formula	symmetry	case	expt.	method	remark	result
B3 MgSe	-	(110) facet, 4.2-Å-thick slab	-	DFT-r2SCAN	-	⟨dNN⟩ 2.487 Å; film thickness measured between the outermost atomic centers 2.398 Å; shortest nearest-neighbor distance 2.487 Å
B5C2	C2	-	-	DFT-r2SCAN	-	crystal density 2.70 g/cm³; E_compound − E_competing phases 59 meV per atom; E_coh 6.65 eV per atom
ordered Ga0.5Al0.5N	P3m1	under biaxial strain of +2% in the (0001) plane	-	PET-OMAD-S (machine-learned potential)	-	directionally averaged lattice thermal conductivity κL at room temperature 135.9 W/m·K; κL perpendicular to c at room temperature 155.8 W/m·K; lattice thermal conductivity in the c direction at room temperature 96.20 W/m·K; average κL at room temperature (isotopically pure) 142.9 W/m·K
H2CdO2	P-3m1	+1% biaxial strain in the (0001) plane	unstrained H2CdO2 (P-3m1): a = 3.475, c = 4.67 Å, density 4.79 g/cm³ (given as specific gravity)	PBE+D3(BJ)	-	a 3.576 Å; c-axis lattice parameter 4.536 Å; crystal density 4.839 g/cm³; ⟨dNN⟩ 1.242 Å; lattice strain perpendicular to the (0001) planes -0.856 %
Cs2HgSnTe4	I-42m	-	-	r2SCAN+rVV10	-	crystal density 5.86 g/cm³; E_compound − E_competing phases -23 meV per atom; E_coh 2.70 eV per atom
α-Ta3Ge	-	-	-	DFT-r2SCAN	-	net spin moment 0.0 Bohr magnetons per atom
CsGaS2-mC16	-	-	-	DFT-r2SCAN	-	crystal density 3.51 g/cm³; E_compound − E_competing phases 12 meV per atom; E_coh 3.61 eV per atom
Li2BiCuI6	R3	-	-	DFT-HSE06	-	calculated minimum direct band gap 3.17 eV
rock-salt YS	Fm-3m	-	density 4.92 g/cm³ (cubic)	DFT-PBE	-	crystal density 4.75 g/cm³; E_coh 5.65 eV per atom; N(EF) 0.47 per eV per atom
GaAlSb2	R-3m	-	-	LAK	-	volume per atom 25 A^3/atom
LuYAl2O6	R32	-	-	DFT-PBE	-	harmonic mean of the directional hole effective masses 0.914 m_0
Li2PdCu	P-6m2	-	-	DFT-r2SCAN	-	crystal density 5.72 g/cm³; E_compound − E_competing phases 96 meV per atom; E_coh 2.95 eV per atom; N(EF) 0.32 per eV per atom
hexagonal CdSe	-	+0.5% [0001] uniaxial strain	-	DFT-PBE	-	total energy per atom referenced to zero strain 0.082 meV per atom; uniaxial stress σ (positive in tension) 0.274 GPa
Ni2Si	Pnma	-	Young's modulus 160.88 GPa	DFT-r2SCAN	-	shear modulus G 71.7 GPa; Young's modulus of elasticity 194 GPa
wurtzite BN	-	under biaxial strain of -2% in the (10-10) plane	unstrained BN (w-BN, P63mc): a = 2.55, c = 4.213 Å (298 K, X-ray structural analysis); unstrained BN (w-BN, wurtzite-like, P63mc): density 3.49 g/cm³	DFT-PBEsol	-	c-axis lattice parameter 4.121 Å; crystal density 3.629 g/cm³; ⟨dNN⟩ 1.540 Å; distance from boron to the closest atom in its first coordination shell 1.540 Å; d_max from B to its first coordination shell 1.557 Å; lattice strain perpendicular to the (10-10) planes 0.447 %
ScPdGe	P-62m	-	-	DFT-PBE	-	net spin moment 0.0 Bohr magnetons per atom
PtS	P42/mmc	at 12 GPa	PtS (tetragonal, B17, P42/mmc) at ambient pressure: optical gap 0.8 eV (polycrystal)	GW (G0W0 from PBE)	-	calculated energy gap 0.9 eV
Ti2Ir2Al	I4/mmm	-	-	DFT-r2SCAN	-	crystal density 11.65 g/cm³; E_coh 6.37 eV per atom; N(EF) 0.27 per eV per atom
chalcopyrite ZnSnP2	-	-	band gap 1.45 eV (chalcopyrite)	DFT-PBE	-	calculated direct gap Eg,dir 0.699 eV
LaNi4Cu	P6/mmm	double counting: fixed, kelvin: 600	-	PBEsol+DMFT at 600 K with a fixed double counting	-	minimum of the magnetic-ion character at the VBM and at the CBM (DMFT, 0 if gapless or if the gap is set by a wide band) 0.0 %
Na4BaO3	C2/m	start: r²SCAN	-	G0W0 from r2SCAN	-	smallest vertical quasi-particle gap at the G₀W₀ level with an r²SCAN reference 4.44 eV; energy difference between the lowest direct and fundamental quasiparticle gaps (G₀W₀, r²SCAN starting point) 0.05 eV
CsGaSn2S6	P1	-	-	DFT-HSE06	-	calculated energy gap 3.1 eV
TlBO3	R-3c	-	-	DFT-PBE	-	net spin moment 0.0 Bohr magnetons per atom
cubic Rb2S	-	under biaxial strain of +0.8% in the (001) plane	-	SevenNet-0 (machine-learned potential)	-	total energy per atom referenced to zero strain 0.485 meV per atom; average in-plane stress (tensile positive) 0.241 GPa
B2 IrAl	Pm-3m	at 5 GPa	-	DFT-PBE	-	VRH Poisson's ratio 0.328; isotropic aggregate VP 5.322 km s⁻¹; shear sound speed (polycrystalline) 2.696 km s⁻¹; Debye temperature ΘD from the average sound velocity 378.3 K
vacancy-ordered double perovskite Cs2WCl6	Fm-3m	-	volume 29.87 Å³/atom (293 K, diffraction)	PET-MAD-S 1.6 (machine-learned potential)	-	volume per atom 30 A^3/atom
Ag2BaO4	I4_1/a	-	-	DFT-PBE	-	volume per atom 16 A^3/atom
Sr2FeHfO6	R-3	-	-	r2SCAN+U	-	maximum magnetic moment on an individual atom 3.95 μB; saturation magnetic polarisation Js 0.37 T; energy of the lowest non-ferromagnetic order relative to the ferromagnetic state 32.5 meV per magnetic atom
ordered Mg0.25Cd0.75S0.5Se0.5	P3m1	-	-	DFT-PBEsol	doubtful	total (electronic + ionic) dielectric constant 9
Pa3Ir	I-42m	NSP calculation	-	DFT-r2SCAN	-	calculated energy gap 0.0 eV
CaF2	Fm-3m	at p = 10 GPa	-	DFT (LDA)	-	electron effective mass m* 0.55 m_0
Na2MnOsO6	P2_1/c	-	-	DFT-r2SCAN	-	net spin moment 0.1 Bohr magnetons per atom